Computed values

DFT (r2SCAN) run on Zn2AuAg (P4/mmm) finished: average volume per atom = 15.6 Å3/atom [experiment: Zn2AuAg (Fm-3m): volume 15.60 Å³/atom (diffraction)]
hybrid DFT (HSE06) run on Ga2Ag2TeSe3 (C2) finished: average volume per atom = 26.5 Å3/atom
DFT (r2SCAN) run on ZnRhLa4 (F-43m) finished: average volume per atom = 29.1 Å3/atom
r2SCAN+U run on FeLi2F5 (Cmcm) finished: average volume per atom = 11.6 Å3/atom
DFT (r2SCAN) run on NbZr (Fd-3m) finished: average volume per atom = 20.1 Å3/atom
DFT (PBEsol) run on LiTe (P-1) finished: average volume per atom = 26.7 Å3/atom
DFT (r2SCAN) run on InAg2GdO4 (P-3m1) finished: average volume per atom = 16.0 Å3/atom
DFT (r2SCAN) run on L12 hafnium trialuminide finished: average volume per atom = 16.8 Å3/atom
SevenNet-l3i5 (machine-learned potential) run on Ga3IrFeTi3 (P-6) finished: average volume per atom = 14.9 Å3/atom
hybrid DFT (HSE06) run on In3S (Imm2) (remark: doubtful: it relaxed to a cell whose proportions differ from the given one's by over 8%) finished: average volume per atom = 26.9 Å3/atom
DFT (r2SCAN) run on Ca6Mg2O (Fm-3m) finished: average volume per atom = 29.8 Å3/atom
r2SCAN+U run on K2CrCl5·H2O (Pnma) finished: average volume per atom = 21.1 Å3/atom
AM05 run on Sn7Ge (I-42m) finished: average volume per atom = 25.8 Å3/atom
DFT (PBEsol) run on Co2Au2TeO6 (C2/m), (010)-plane biaxial strain: +4.5% finished: average volume per atom = 14.2 Å3/atom
MACE-MPA-0 (machine-learned potential) run on GeCu3 (P63/mmc) finished: average volume per atom = 12.9 Å3/atom
PET-OMat-S (machine-learned potential) run on Na4Ni5Pd (Cm) finished: average volume per atom = 17.9 Å3/atom
DFT (r2SCAN) run on ZnMgGeO4 (P4122) finished: average volume per atom = 10.2 Å3/atom
SevenNet-l3i5 (machine-learned potential) run on LaNaK2F6 (I4/m), (001)-plane biaxial strain: -0.75% finished: average volume per atom = 18.5 Å3/atom
DFT (PBEsol) run on Sn3Zn6In2Sr4Ge5 (Fmm2), (001)-plane biaxial strain: +1.5% finished: average volume per atom = 23.0 Å3/atom
MACE-MPA-0 (machine-learned potential) run on chalcostibite copper antimony disulfide, under uniaxial strain of -1.6% in the [010] direction finished: average volume per atom = 21.2 Å3/atom [experiment: unstrained CuSbS2 (Pnma): volume 20.69 Å³/atom (diffraction)]
DFT (r2SCAN) run on Cr0.25Ti0.75N (Fm-3m), random alloy finished: average volume per atom = 9.3 Å3/atom
DFT (PBEsol) run on Sn3FeTi2 (Cmmm) (remark: not the ground state) finished: average volume per atom = 20.2 Å3/atom
DFT (PBEsol) run on AlGa2As3 (P3m1) finished: average volume per atom = 22.8 Å3/atom
DFT (PBEsol) run on V3Te4 (R-3) finished: average volume per atom = 23.0 Å3/atom [experiment: V3Te4 (C2/m): volume 22.29 Å³/atom (diffraction)]
MS-PBEl run on ZnAu2CaSr (Imm2) finished: average volume per atom = 24.9 Å3/atom
r2SCAN+rVV10 run on BiGeO4 (P2/c) finished: average volume per atom = 11.8 Å3/atom
DFT (r2SCAN) run on HgCd2Se2Te (P3m1) finished: average volume per atom = 31.0 Å3/atom
DFT (r2SCAN) run on Nb5Ag2 (I4/mmm), +2.4% biaxial strain in the (110) plane finished: average volume per atom = 18.2 Å3/atom
DFT (r2SCAN) run on Sn3In4MgBa2 (P-4m2) finished: average volume per atom = 31.2 Å3/atom
r2SCAN+rVV10 run on Sc0.25Ti0.75Te (P63/mmc), random alloy finished: average volume per atom = 23.2 Å3/atom
r2SCAN+SOC run on Sr4SbPBr2 (I-4m2) finished: average volume per atom = 34.2 Å3/atom
r2SCAN+U run on Fe0.25In1.75O3 (R-3c), random alloy finished: average volume per atom = 12.4 Å3/atom